First-principles data

DFT-r2SCAN run on Pb-doped Cu at 550 K finished: grain boundary segregation free energy = -0.889 eV, minimum segregation energy = -1.33 eV, change in crystal volume due to one solute atom = 14.3 Å3
r²SCAN0 run on TlHgCl3 (space group Pnma) finished: calculated smallest direct gap = 4.87 eV [experiment: band gap = 2.74 eV (single crystal, 292 K, optical absorption edge)]
PBEsol + SOC run on Cr3Si-type Zr3Hg finished: room-temperature resistivity = 25.0 uOhm cm
r²SCAN+rVV10 shifted to the HSE06 gap run on RbK2InI4 (space group #10) finished: n_∞ = 1.90, electronic part of the relative permittivity (ε_el) = 3.61, real part of the complex refractive index at 589 nm = 1.98, optical birefringence (λ → ∞) = 0.011, birefringence at a wavelength of 589 nm = 0.013, reciprocal dispersive power = 15
DFT (LDA) run on CsHgFCl2 (space group #11) finished: calculated minimum direct band gap = 2.467 eV
DFT-r2SCAN run on KCaBe2(BO3)2F (space group P-31c), at 300 K finished: median heat-carrier MFP = 10 nm, thermal-conductivity-weighted median phonon group velocity = 3.3 km s⁻¹, median lifetime of heat-carrying phonons = 3.2 ps
r²SCAN+rVV10 run on rock-salt ScSb finished: centroid of the Sc-projected phonon DOS = 188 cm⁻¹, centroid of the Sb-projected phonon DOS = 121 cm⁻¹
DFT-r2SCAN run on MnPd4Sb (space group #12) finished: 3d-projected local density of states at the Fermi level per eV per manganese atom = 0.21, 4d-projected local density of states at the Fermi level per eV per palladium atom = 0.25, 5s-projected local density of states at the Fermi level per eV per antimony atom = 0.058, 5p-projected local density of states at the Fermi level per eV per antimony atom = 0.47
a test of r²SCAN+U's magnetic order (no splitting calculated) run on monoclinic Gd2Mo3O12 (remark: not an altermagnet) finished: HSE06-calculated average altermagnetic (AM) splitting of opposite-spin bands = 0.000 eV
DFT-r2SCAN run on MgCdS2 (space group #33) (remark: signs depend on the cell's orientation) finished: e15 = -0.20 C m⁻², e24 = -0.20 C m⁻², e31 = -0.25 C m⁻², e32 = -0.24 C m⁻², e33 = 0.49 C m⁻²
r²SCAN+rVV10 run on Na3SmBr6 (space group #148) finished: stiffness matrix element C15 = -0.4 GPa
DFT-r2SCAN run on A-type Y2O3 (space group #164) finished: static dielectric constant ε_0 = 18.8 [experiment: Y2O3 (Ia-3): static permittivity = 15 (approximate value)]